Computed values

Pt12Mg3Sb (P4/mmm) by r2SCAN => Pt 5d PDOS at E_F (states/eV/Pt atom) 0.80, Sb 5s PDOS at E_F (states/eV/Sb atom) 0.026, Sb 5p PDOS at E_F (states/eV/Sb atom) 0.15
PtNiMo3N (P213) by r2SCAN => volume-specific absorption cross-section σ_abs/V of a small sphere in H₂O (400–700 nm) 8.5 μm²/μm³, volume-specific absorption cross-section σ_abs/V of a small sphere in H₂O (700–1350 nm) 2.7 μm²/μm³
SnCrAgS4 (Imma), 300 K by r2SCAN => wavenumber below which vibrational modes carry 50% of the heat current 38 cm⁻¹, wavenumber below which vibrational modes carry 90% of the heat current 130 cm⁻¹
filled skutterudite Os4LaAs12 by r2SCAN => ⟨q_Bader⟩(La) 1.69 e, ⟨q_Bader⟩(Os) -0.13 e, ⟨q_Bader⟩(As) -0.10 e
ZnPd2Sc3 (P4/mmm) by PET-OMat-S (machine-learned potential) => frequency of the lowest Γ-point optical mode (negative values denote imaginary frequencies) 81.65 cm⁻¹
Al4CuTi5 (P4/m) by r2SCAN => compression modulus 118 GPa
Ba2CmTaO6 (R-3) by r²SCAN shifted to the HSE06 gap => static index of refraction (electronic only) 2.04, ε_inf 4.16, real part of the complex refractive index at 589 nm 2.08, optical anisotropy Δn in the long-wavelength limit 0.017, birefringence at a wavelength of 589 nm 0.019, Abbe no. 34
LaTcNiSi2 (I-4m2) by r2SCAN => EFG tensor eigenvalue V_zz for La -9.33 ×10²¹ V/m², La-site field-gradient asymmetry parameter 0.00, absolute value of the nuclear quadrupole coupling constant of lanthanum 46.4 MHz, highest zero-field quadrupole resonance frequency of the La nuclei 9.95 MHz, EFG tensor eigenvalue V_zz for Tc -0.43 ×10²¹ V/m², Tc-site field-gradient asymmetry parameter 0.00
LiPdSr2As2 (P-6m2), uniaxially strained by +1% along [010] by HSE06 => mean density of states in a window of roughly ±0.2 eV centred on E_F 0.194 states/eV per atom
barium metatantalate (P-31m), lanthanum at the barium position (LaBa) by r²SCAN with HSE06 band edges => zero-phonon line for hole capture in charge state 0 4.55 eV, Franck–Condon relaxation energy on hole trapping by the 0 charge state 1.42 eV, avg. phonon energy (h⁺ capture at q = 0) 55 meV, crossing-point barrier for nonradiative multiphonon hole capture by the center in charge state 0 1.73 eV, luminescence peak if a centre of charge 0 captures a hole radiatively 3.13 eV, emission FWHM at 300 K for hole capture in charge state 0 0.74 eV
ordered VW0.25Mo0.75 (Pmmm) by r2SCAN => density of states at the Fermi level 0.65 per eV per atom
ZnCa2AsN (P21/m) by r2SCAN => average LO phonon energy 41 meV
Ba3PbCl4F4 (P4mm) by rev-vdW-DF2 => E_f -3.09 eV per atom
BNH3F3 (Pbca) by r²SCAN+rVV10 => effective hole mass parallel to a 6.1 m_e, hole effective mass along the c axis 10 m_e, effective hole mass parallel to b 16 m_e
orthorhombic Ag2GeS3(100) deposited on cubic ScAuSn(110) by r²SCAN+rVV10 with HSE06 band edges => hole barrier from Ag2GeS3 into ScAuSn -0.92 eV, electron barrier from ScAuSn into Ag2GeS3 0.54 eV
Ra2SrUO6 (P21/c) by HSE06 => calculated band gap 4.17 eV
Ta3GeB (Cmcm) by r2SCAN => volume-specific absorption cross-section σ_abs/V of a small sphere in H₂O (400–700 nm) 13 μm²/μm³, volume-specific absorption cross-section σ_abs/V of a small sphere in H₂O (700–1350 nm) 4.3 μm²/μm³
Fm-3m ScSe(100) on I41/amd Mo2N(001) by r²SCAN+rVV10 => work of interfacial separation 1.58 J/m^2, d_min (film–substrate) 2.30 Å, contact potential difference Φ(ScSe) − Φ(Mo2N) -0.57 eV
Sr2Pt(OH)8 (P21/c) by r2SCAN (remark: without LO-TO splitting) => top zone-centre optical mode 3762 cm⁻¹
FeBr2·4H2O (P21/c) by r²SCAN+U+rVV10 => electron effective mass along b 16 m_e, conduction-band effective mass along a 33 m_e
CuI3 (P-1) by r²SCAN+rVV10 => average volume of copper atoms by Bader partitioning 14.0 Å^3, average volume of iodine atoms by Bader partitioning 40.4 Å^3
WRuAl (Cmcm) by r2SCAN => average volume of tungsten atoms by Bader partitioning 16.2 Å^3, average volume of ruthenium atoms by Bader partitioning 21.1 Å^3, average volume of aluminum atoms by Bader partitioning 5.6 Å^3
Al3NiIr2Y3 (P-62m) by MACE-MPA-0 (machine-learned potential) => compression modulus 93 GPa
AgCrS2O8 (C2/m) by r²SCAN+U => ΔE_hull 0.0 meV atom⁻¹, ρ 3.91 g/cm^3
bixbyite scandium oxide by HSE06 => mean atomic volume 11.8 Å³/atom; vs measured: volume = 11.96 Å³/atom (diffraction)
Ti5CuZn4 (Pmma) by r2SCAN => maximum spin moment within an atomic sphere 0.90 μB
C11H14N4O9Zn (P-1) by r²SCAN+rVV10 => EFG tensor eigenvalue V_zz for Zn -4.98 ×10²¹ V/m², Zn-site field-gradient asymmetry parameter 0.78, absolute value of the nuclear quadrupole coupling constant of zinc 14.7 MHz, highest zero-field quadrupole resonance frequency of the Zn nuclei 4.04 MHz
SnMg (Pmmn) by r2SCAN => density of states at the Fermi level 0.31 per eV per atom
Ni2TiIn (Fm-3m) by r2SCAN => mean Ni on-site force constant 78 N/m, mean Ti on-site force constant 131 N/m, mean In on-site force constant 179 N/m
Ga3Ir4Ti (Pmma) by r2SCAN => interband ε_2 at 0.5 eV 40, interband ε_2 at 0.75 eV 37, interband ε_2 at 1 eV 31, interband ε_2 at 1.25 eV 26, interband ε_2 at 1.5 eV 23, interband ε_2 at 2 eV 22
C14H8Se2 (P21/c) by r²SCAN+rVV10 shifted to the HSE06 gap => photon energy hν at the 1 per micron onset of direct absorption 3.11 eV, calculated E_onset − E_g 0.01 eV, photon energy hν at the 10 per micron onset of direct absorption 3.25 eV, 589 nm absorption coefficient due to k-conserving transitions 0.00 per μm, ideal PCE at 0.5 μm absorber thickness (direct transitions only) 3.2 %
Sr6Rh2Pt (P-31m) by r2SCAN => real part of the dielectric constant at a wavelength of 633 nm -3.5, Im(ε) at 633 nm 9.7